NaTlBaCl₆ in P312 was studied in r2SCAN+rVV10, where its E$_{hull}$ equals 43 meV atom⁻¹, its energy of cohesion equals 3.37 eV atom⁻¹, its theoretical density equals 3.56 g/cm3 and its DFT+SOC formation energy equals -1.852 eV atom⁻¹.

the ScPt–O-terminated diamond(001) interface was studied in DFT-r2SCAN, where its interfacial energy γ equals -6.06 J/m^2.

Within DFT-r2SCAN, La2Ag2Zn15 in R-3m is found to have a ΔE$_f$ of -0.3 eV atom⁻¹.

Co$_2$TaSi$_3$ in P$\bar{4}$m2, tetragonal was studied in DFT-PBEsol, where its lowest zone-center optical phonon frequency (negative if imaginary) equals 173.9 1/cm.

La3Cu3Sb4 in I-43d was studied in r2SCAN with spin–orbit coupling (remark: The undoped crystal's own electrons and holes change the coefficient by 10 μV/K or more up to 10¹⁹ per cm³ at 600 K and up to 10²⁰ at 900 K, and the second set's often at heavier doping and lower temperature too. Those values, of which some even have their sign reversed, hang on the gap, and on giving electrons and holes the same relaxation time. r2SCAN usually makes a gap too narrow. HSE06 gives these bands a gap of 0.40 eV), where its intrinsic carrier concentration at 300 K equals 4.8e+16 per cm³, its intrinsic carrier concentration at 600 K equals 2.9e+18 per cm³ and its intrinsic carrier concentration at 900 K equals 1.5e+19 per cm³.

tetragonal Bi$_2$O$_2$Te(103) covered by cubic CdS(110) was studied in r2SCAN+rVV10 with HSE06 band edges, where its valence band step from Bi$_2$O$_2$Te to CdS equals -1.10 eV and its conduction band step from Bi$_2$O$_2$Te to CdS equals 0.808 eV.

O vacancy in amorphous ZrO2 was studied in DFT-HSE06 (remark: this method failed its lab check; a learned potential made the glass), where its standard deviation of the (+2/+1) charge transition level above the VBM across sites equals 0.17 eV, its standard deviation of the (-1/-2) charge transition level above the VBM across sites equals 0.22 eV, its standard deviation of the (+2/0) charge transition level above the VBM across sites equals 0.14 eV and its standard deviation of the (+1/-1) charge transition level above the VBM across sites equals 0.12 eV.

PmOI in P4/nmm, tetragonal was studied in r2SCAN+rVV10, where its volume equals 25 Å^3/atom.

NpTiS3 in Pnma was studied in DFT-r2SCAN, where its first-neighbor distance r(Ti–S) equals 2.38 Å and its first-neighbor distance r(Np–S) equals 2.92 Å.

Within MACE-MPA-0 (machine-learned potential), Ta$_2$CrRu in Fm$\bar{3}$m, cubic is found to have a lowest zone-center optical phonon frequency (negative if imaginary) of 173.4 1/cm.

Within MACE-MPA-0 (machine-learned potential), the Cu$_\text{Au}$ defect in Co$_2$AuS$_4$ in I4$_1$/amd, tetragonal (site fraction 1/4) is found to have a substitution energy E$_{sub}$ of -0.9 eV.

Within HSE06 with spin–orbit coupling, electrons in CuSnSeF in P4/nmm is found to have a Seebeck coefficient (1e+18 cm⁻³ doping, 900 K) of -641 μV K⁻¹, a Seebeck coefficient (1e+19 cm⁻³ doping, 900 K) of -454 μV K⁻¹, a Seebeck coefficient (1e+20 cm⁻³ doping, 900 K) of -264 μV K⁻¹ and a Seebeck coefficient (1e+21 cm⁻³ doping, 900 K) of -112 μV K⁻¹.

Within DFT-r2SCAN, CuTiO3 in P-1 (at 600 K) is found to have a wavenumber below which vibrational modes carry 50% of the heat current of 70 1/cm and a wavenumber below which vibrational modes carry 90% of the heat current of 261 1/cm.

Within DFT-r2SCAN, the Al–Ru exchange defect in AlRuO$_4$ in P2$_1$/c, monoclinic (charge: 0) is found to have an energy cost of swapping two nearby atoms of 0.35 eV.

BaLuIO$_6$ in P312, trigonal was studied in DFT-r2SCAN, where its effective mass of holes in the a–b plane equals 8.0 m0 and its hole effective mass along [001] equals 12 m0.

Within r2SCAN+rVV10 with HSE06 band edges, a hexagonal Ti(0001)/cubic GaSb(111)A stack, fit 2 (remark: this method failed a lab check: a barrier's change between two metals on one substrate) is found to have a Φ$_{Bn}$ of 0.373 eV and a Φ$_{Bp}$ of 0.242 eV.

Within r2SCAN+U, Mn$_2$(SO$_4$)(OH)$_2$ in C2/c, monoclinic is found to have an average partial charge on manganese by Bader partitioning of 1.59 e, an average partial charge on hydrogen by Bader partitioning of 0.61 e, an average partial charge on sulfur by Bader partitioning of 4.07 e and an average partial charge on oxygen by Bader partitioning of -1.41 e.

Ba3As2O8 in R-3m was studied in DFT-r2SCAN, where its static dielectric constant equals 19.

Within r2SCAN+rVV10 with HSE06 band edges, a Chevrel-phase Mo$_3$Te$_4$(01$\bar{1}$2)/cubic BN(110) stack (remark: this method failed a lab check: a barrier's change between two metals on one substrate) is found to have a Φ$_{Bn}$ of 3.39 eV and a Φ$_{Bp}$ of 2.40 eV.

zirconium nickel tin half-Heusler was studied in BLYP, where its calculated bandgap equals 0.5 eV. As measured, it has a band gap of 0.46 eV (activation of high-temperature resistivity).

Gd on Li's site in Li8Nb2O9 in P-1 (site 2i at 0.29 0.63 0.05) was studied in r2SCAN with HSE06 band edges (remark: further charges may be stable; 4f levels left out), where its trap level E$_t$ − E$_v$ (2+/1+) equals 3.99 eV and its trap level E$_t$ − E$_v$ (1+/0) equals 4.26 eV.

MnCrVS$_4$ in Cm, monoclinic (evaluated at temperature T = 300 K) was studied in DFT-r2SCAN, where its κ$_L$,a equals 3.5 W/m-K, its lattice thermal conductivity along the b axis equals 4.1 W/m-K and its lattice thermal conductivity along [001] equals 3.2 W/m-K.

BaBeSi in P6$_3$/mmc, hexagonal was studied in r2SCAN+rVV10, where its bulk modulus B equals 51 GPa.

Within DFT-r2SCAN, YOF in P-4 is found to have a bulk modulus B of 121 GPa.